Cu4TlSe3 in P4/mmm by r²SCAN => imaginary part of the interband dielectric function at 0.5 eV 22, imaginary part of the interband dielectric function at 0.75 eV 4.6, imaginary part of the interband dielectric function at 1 eV 3.3, imaginary part of the interband dielectric function at 1.25 eV 2.3, imaginary part of the interband dielectric function at 1.5 eV 1.9, imaginary part of the interband dielectric function at 2 eV 8.0
CuAu-I ordered InGaAs2 in P-4m2, Si on Ga's site next to a vacancy of In, an ordered alloy by HSE (remark: Si_Ga–v_In(-1) can rearrange into a lower defect; Si_Ga–v_In can rearrange into a lower defect) => net magnetic moment of the defect with charge -1 1 μ_B
Pd4YAs2 in P42/mnm, (211) surface plane by r²SCAN => surface energy σ 1.10 J/m2
Co8WMoTa2 in P-4m2 by GGA-PBEsol => mean density of states in a window of roughly ±0.4 eV centred on E_F 1.596 states/eV per atom
NiCo2 in Pnma by SevenNet-0 (machine-learned potential) => bulk modulus 162 GPa
ZrSn2Se6 in R-3, (0001)-plane biaxial strain: -2.4% by HSE06+D3(BJ) => calculated E_gap 0.85 eV
Sc3Si in P42/n, (100) surface, ending in Sc over Si by r²SCAN => surface energy σ 1.36 J/m2
Ga2Fe3Si3 in P-1 by r²SCAN shifted to the HSE06 gap => RI (long-wavelength limit) 5.05, high-frequency dielectric constant ε_∞ 25.5, refractive index n (λ = 589 nm) 4.12, long-wavelength refractive-index anisotropy 0.451, birefringence at 589 nm 0.399, direct absorption onset at α = 1 μm⁻¹ 0.70 eV
Ge4As3PSe4 in P1 by r²SCAN+D3(BJ) => formation enthalpy -0.13 eV per atom
rhombohedral B6P(10-11) on a cubic C(110) substrate by r²SCAN+rVV10 => W_sep 4.01 J/m2, shortest nearest-neighbor distance across the interface 1.64 Å
Nb5SbSe3 in Cm, (10-1) surface plane by r²SCAN => E_ad (intact H2, r2SCAN) -0.36 eV
ZnTa2O6 (zinc tantalate) in P321 by r²SCAN => bulk modulus 219 GPa
BeTe (beryllium telluride) in F-43m by r²SCAN+rVV10 => calculated E_g (direct) 4.02 eV; vs experiment: smallest direct gap 4.1 eV (zinc blende, 300 K, optical reflection)
IrZnF6 in R-3 by r²SCAN => formation enthalpy -2.01 eV per atom
Mn2RuIr in P4/mmm by r²SCAN => modulus of rigidity 129 GPa, Young modulus 320 GPa, ν 0.24, crystal density 12.5 g/cc, bulk modulus of elasticity 208 GPa, universal anisotropy index A^U 1.2
V2La3N6 in I4/mmm by r²SCAN => volume per atom 13.8 Å³/atom; vs experiment: volume 14.01 Å³/atom (diffraction)